Computed values

Co6PtPd (space group P4/mmm), +3.6% uniaxial strain along [110] by PBEsol+DMFT -> Sommerfeld coefficient γ 160.64 mJ/(mol K²)
Sc4PtNi2Al (space group R-3m), -0.5% biaxial strain in the (0001) plane by PBEsol+DMFT -> Sommerfeld coefficient γ 15.328 mJ/(mol K²)
Hf₂V₃Ag (space group R-3m) by PBEsol+DMFT -> Sommerfeld coefficient γ 20.286 mJ/(mol K²)
Ni₄CuAg (space group P-1) by PBEsol+DMFT -> Sommerfeld coefficient γ 95.28 mJ/(mol K²)
ordered Sc₂Hf₀.₅Ti₀.₅In₃ (space group I4/mmm) by PBEsol+DMFT -> Sommerfeld coefficient γ 17.274 mJ/(mol K²)
Ta5TiIn2 (space group I4/mmm) by PBEsol+DMFT -> Sommerfeld coefficient γ 10.032 mJ/(mol K²)
VMoSe₃Te (space group P3m1) by PBEsol+DMFT -> Sommerfeld coefficient γ 17.514 mJ/(mol K²)
Ni₆InGaN (space group P4₂/mmc) by PBEsol+DMFT -> Sommerfeld coefficient γ 13.968 mJ/(mol K²)
PtNi5 (space group Cmmm) by PBEsol+DMFT -> Sommerfeld coefficient γ 87.30 mJ/(mol K²)
ScNiAlN (space group P4/nmm), (100)-oriented surface, 6.6 Å slab by PBEsol+DMFT -> Sommerfeld coefficient γ 6.736 mJ/(mol K²)
MgRhZn (space group Imma) by PBEsol+DMFT -> Sommerfeld coefficient γ 2.595 mJ/(mol K²)
ScTiP2 (space group R-3m) by PBEsol+DMFT -> Sommerfeld coefficient γ 6.304 mJ/(mol K²)
IrRu (space group I4₁/amd) by PBEsol+DMFT -> Sommerfeld coefficient γ 4.528 mJ/(mol K²)
NiAu₄Ag (space group P4/mmm), applied [100]–[001] shear of +4.5% by PBEsol+DMFT -> Sommerfeld coefficient γ 9.834 mJ/(mol K²)
PdPt₃Ag (space group C2/c) by PBEsol+DMFT -> Sommerfeld coefficient γ 19.330 mJ/(mol K²)
ScRhIn5 (space group P4/mmm) by PBEsol+DMFT -> Sommerfeld coefficient γ 5.670 mJ/(mol K²)
Ta₇Co (space group Pm-3), +1.5% (001) biaxial strain by PBEsol+DMFT -> Sommerfeld coefficient γ 21.656 mJ/(mol K²)
W₂CrMn₃ (space group R-3m) by PBEsol+DMFT -> Sommerfeld coefficient γ 35.022 mJ/(mol K²)
TiAlO3 (space group R-3), +0.5% biaxial strain in the (0001) plane by PBEsol+DMFT -> Sommerfeld coefficient γ 24.595 mJ/(mol K²)
iron monoboride (FeB) (space group Cmcm) by PBEsol+DMFT -> Sommerfeld coefficient γ 22.90 mJ/(mol K²) [experimental value: FeB (Pnma): Sommerfeld coefficient = 10.33 mJ/(mol K²)]
Ti6Sn2O (space group P-3m1) by PBEsol+DMFT -> Sommerfeld coefficient γ 29.052 mJ/(mol K²)
Li₂NiO₂, thin film exposing the (0001) face, ~10 Å thick, outermost Li replaced by Cu by PBEsol+DMFT -> Sommerfeld coefficient γ 14.010 mJ/(mol K²)
layered perovskite distrontium ruthenate (Sr2RuO4) (space group I4/mmm) by PBEsol+DMFT -> Sommerfeld coefficient γ 18.592 mJ/(mol K²) [experimental value: Sommerfeld coefficient = 38.22 mJ/(mol K²) (from 1.5 to 7 K, from the heat capacity, on a single crystal)]
Al₄W₂Mo₃ (space group P-3m1) by PBEsol+DMFT -> Sommerfeld coefficient γ 23.859 mJ/(mol K²)
ZrTi₂O (space group Cmmm) by PBEsol+DMFT -> Sommerfeld coefficient γ 7.776 mJ/(mol K²)
W2MoO6 (space group P-31m) by PBEsol+DMFT -> Sommerfeld coefficient γ 15.912 mJ/(mol K²)
1T-niobium disulphide (NbS2) by PBEsol+DMFT -> Sommerfeld coefficient γ 5.388 mJ/(mol K²) [experimental value: NbS2 (phase not stated): Sommerfeld coefficient = 10.71 mJ/(mol K²)]
MgVBr₆ (space group R-3), +3% (0001) biaxial strain by PBEsol+DMFT -> Sommerfeld coefficient γ 79.744 mJ/(mol K²)
Sc₄CoZnAlGa (space group R3m), superlattice with a 1 + 1 repeat by PBEsol+DMFT -> Sommerfeld coefficient γ 15.328 mJ/(mol K²)
Mo₂Co₃Si₄ (space group Imm2), (010)-oriented surface, 17.3 Å slab by PBEsol+DMFT -> Sommerfeld coefficient γ 8.973 mJ/(mol K²)
LuRhPt (space group Imma) by PBEsol+DMFT -> Sommerfeld coefficient γ 8.190 mJ/(mol K²)
NiAs-type niobium monosulfide (NbS) by PBEsol+DMFT -> Sommerfeld coefficient γ 3.594 mJ/(mol K²)